Simulation summary

Task: estimate the r²SCAN result for Ta2MoCo [P4/mmm].
Answer: resistivity times mean free path along worst axis 13.2 ×10⁻¹⁶ Ω m² and spin polarisation of current 31 %

Task: estimate the HSE06+SOC result for conduction electrons in HgBeSe2 [I-42d].
Answer: highest power factor over relaxation time (300 K) 1.6 ×10¹⁰ W/(m K² s), highest power factor over relaxation time (600 K) 4.3 ×10¹⁰ W/(m K² s) and highest power factor over relaxation time (900 K) 8.5 ×10¹⁰ W/(m K² s)

Task: estimate the r2SCAN+rVV10 result for the P-62m CaAgP (0001)/Fm-3m sodium oxide (111) interface.
Answer: work of separation 1.03 J/m², shortest distance across 2.13 Å and interface dipole 0.89 eV

Q: What does r²SCAN give for SrMg2(PO4)2 [P-3]?
A: The rms displacement along one axis at 298 K (Sr) is 0.106 Å, the rms displacement along one axis at 298 K (Mg) is 0.097 Å, the rms displacement along one axis at 298 K (P) is 0.088 Å and the rms displacement along one axis at 298 K (O) is 0.123 Å.

Task: estimate the HSE06+SOC result for p-type carriers in AgGaTeSe [Cc].
Answer: highest power factor over relaxation time (with a coefficient of at least 100 microvolt per K, 300 K) 4.0 ×10¹⁰ W/(m K² s) and highest power factor over relaxation time (with a coefficient of at least 100 microvolt per K, 600 K) 21 ×10¹⁰ W/(m K² s)

Q: What does AMSET (on HSE06's bands) give for InSbS [C2/m]?
A: The mobility of electrons in the photodiode is 388.9 cm²/(V s) and the mobility of holes in the photodiode is 55.9 cm²/(V s).

Task: estimate the r2SCAN+rVV10 result for RbNaBeI4 [P21/m].
Answer: field gradient Vzz (Rb) -1.60 ×10²¹ V/m², field gradient's asymmetry (Rb) 0.73, quadrupole coupling size (Rb) 5.16 MHz, highest NQR line (Rb) 2.80 MHz, field gradient Vzz (Na) -0.41 ×10²¹ V/m² and field gradient's asymmetry (Na) 0.66

When NbCo2Al (Fm-3m) is measured, the ordered moment is 0.67 μB (for Co).
Task: estimate the GGA-PBEsol result for Heusler NbCo2Al [Fm-3m].
Answer: density of states within about 0.4 eV of the Fermi level 0.527 states/eV per atom, spin polarisation near the Fermi level 13.24 %, largest spin moment on one atom 0.992 μB, magnetocrystalline anisotropy (positive for an easy axis) 0.000 meV/atom, magnetocrystalline anisotropy per volume (positive for an easy axis) 0.000 MJ/m³ and orbital moment of the most magnetic element 0.034 μB

Task: estimate the r²SCAN result for Ga2O(PO4) [P-1] (at 300 K).
Answer: lattice thermal conductivity within one 100 nm grain (a) 2.7 W/(m K), lattice thermal conductivity within one 100 nm grain (b) 1.8 W/(m K) and lattice thermal conductivity within one 100 nm grain (c) 2.4 W/(m K)

Q: What does r²SCAN give for La6AgSi2 [Immm]?
A: The plasma frequency is 1.45 eV, the rms Fermi velocity is 1.60 ×10⁵ m/s, the resistivity times mean free path is 40.7 ×10⁻¹⁶ Ω m², the lowest plasma frequency is 1.28 eV, the highest plasma frequency is 1.64 eV and the resistivity times mean free path along best axis is 32.9 ×10⁻¹⁶ Ω m².

Q: What does r²SCAN give for Mg4AgGa5 [P4/mmm]?
A: The states at the Fermi level is 0.31 per eV per atom.

Q: What does PBEsol+DMFT give for a (010) slab of NbPtSi [Pnma] (d_slab = 3.8 Å)?
A: The largest lasting moment of a d shell in the paramagnet is 0.130 μB, the largest instantaneous moment of a d shell is 1.715 μB and the mass enhancement of the quasiparticles is 1.088.